Calculated properties

* La2PbTe [P4/mmm]: the RPA on the volume (on r²SCAN's orbitals) V_RPA 34.33 A^3/atom
* Cd2ZnTe3 [C2]: HSE E_form -0.6 eV per atom
* CsLi2(NH2)3 [Cmcm]: r²SCAN+rVV10 mean Bader effective charge QB of Cs 0.83 e, mean Bader effective charge QB of Li 0.88 e, mean Bader effective charge QB of N -1.41 e, mean Bader effective charge QB of H 0.27 e
* TlBaUS4 [I4mm]: r²SCAN+rVV10 net magnetic moment μ 0.0 μ_B/atom
* SrAu2GeSe4 [I222]: r²SCAN+SOC (remark: The undoped crystal's own electrons and holes change the coefficient by 10 μV/K or more up to 10¹⁸ per cm³ at 900 K, and the second set's often at heavier doping and lower temperature too. Those values hang on the gap, and on giving electrons and holes the same relaxation time. r2SCAN usually makes a gap too narrow. HSE06 gives these bands a gap of 1.11 eV) Seebeck tensor component Saa at 600 K without doping -422 μV K⁻¹, Seebeck tensor component Saa at 900 K without doping -293 μV K⁻¹, undoped b-axis Seebeck coefficient at 600 K -89 μV K⁻¹, undoped b-axis Seebeck coefficient at 900 K -59 μV K⁻¹, intrinsic Scc(600 K) 234 μV K⁻¹, intrinsic Scc(900 K) 175 μV K⁻¹
* V12Ge3P [Pmmm]: r²SCAN mean Bader effective charge QB of V 0.49 e, mean Bader effective charge QB of Ge -1.41 e, mean Bader effective charge QB of P -1.66 e
* ScZnIn [P-62m]: SevenNet-l3i5 (machine-learned potential) G_VRH 15.82 GPa, E_VRH 43.91 GPa, elastic stiffness c11 95.38 GPa, elastic stiffness c12 47.54 GPa, elastic stiffness c13 63.06 GPa, elastic stiffness c33 64.23 GPa
* MgPdZnIn [Pmmm]: r²SCAN volume per atom 17 A^3/atom
* LiCd2GaTe4 [I-4]: r²SCAN volume per atom 32 A^3/atom
* TbCuS2 [P2_1/c]: r²SCAN bulk modulus B 88 GPa
* GdYSe2F2 [P4mm]: r²SCAN conduction-band effective mass 0.45 m_0
* CrTiNbO6 [P4_2nm]: r²SCAN+U theoretical bandgap 2.1 eV
* Cu2TeSeS2 [Cmc2_1]: r²SCAN Se-site Vzz 43.5 ×10²¹ V/m², Se-site field-gradient asymmetry parameter 0.30, S-site Vzz 14.5 ×10²¹ V/m², S-site field-gradient asymmetry parameter 0.20, magnitude of e²qQ/h at the S site 24.3 MHz, maximum sulfur nuclear quadrupole resonance (NQR) frequency 12.2 MHz
* NiZnGa2 [P4_2/mnm]: r²SCAN modulus of rigidity 55 GPa, tensile modulus 139 GPa
* Rh3Ga [Pmmn], (100) facet, 6.6 Å slab: r²SCAN mean nearest-neighbor separation 2.635 Å, height difference between the highest and lowest nuclei in the film 4.492 Å, shortest interatomic distance 2.621 Å
* Pt2AlCrO8 [Immm]: r²SCAN Drude plasma energy ħΩ_p 1.77 eV, Fermi-surface rms average of vF 1.96 ×10⁵ m/s, product of electrical resistivity ρ and carrier mean free path λ 32.9 ×10⁻¹⁶ Ω m², minimum plasma energy ħω_p 1.60 eV, largest principal value of ωp 1.98 eV, ρλ along the most favorable axis 26.0 ×10⁻¹⁶ Ω m²
* BaNi2In3 [Cmcm]: r²SCAN perceptual lightness L* 75, a* 1, b* (CIELAB color) -1, C* value in CIELAB color space 2
* Ba3Bi2ScO9 [P-3m1]: r²SCAN (remark: metallic, and in good metals electrons carry most of the heat) bulk/shear modulus ratio 1.64, compressional wave velocity 5.69 km/s, transverse speed of sound 3.30 km/s, average sound velocity 3.66 km/s, ΘD 438 K, amorphous limit of the lattice thermal conductivity 1.1 W/mK
* La3MnAlSe7 [P6_3], at a temperature of 600 K: r²SCAN+rVV10 κL along a in a single 100 nm grain 0.56 W/mK, lattice thermal conductivity along the b axis within a single 100 nm grain 0.56 W/mK, lattice thermal conductivity κL of an individual 100 nm crystallite along the c axis 0.79 W/mK
* chalcopyrite CdSnP2 [I-42d], electrons: PBEsol on HSE06 bands 300 K charge-carrier drift mobility parallel to the a-axis 5300 cm² V⁻¹ s⁻¹, drift mobility along the c axis at 300 K 6100 cm² V⁻¹ s⁻¹
* K2Pd2NpSe4 [C2/m]: r²SCAN+rVV10 volume per atom 25 A^3/atom
* Fe4Co4PtNi [Amm2]: WC theoretical bandgap 0.0 eV
* Cu2ZnSiS4 [I-42m]: r²SCAN+rVV10 volume per atom 18 A^3/atom [measured: Cu2ZnSiS4 (Pmn21): volume = 18.26 Å³/atom (296 K, diffraction)]
* KV5S8 [Cm]: r²SCAN average phonon wavenumber 234 cm^-1, equivalent Debye temperature for the first phonon frequency moment 448 K, width of the widest forbidden frequency range between phonon bands 0 cm^-1, zero-point vibrational energy (ZPVE) 43.5 meV/atom, constant-volume specific heat capacity at 298 K 0.565 J/g·K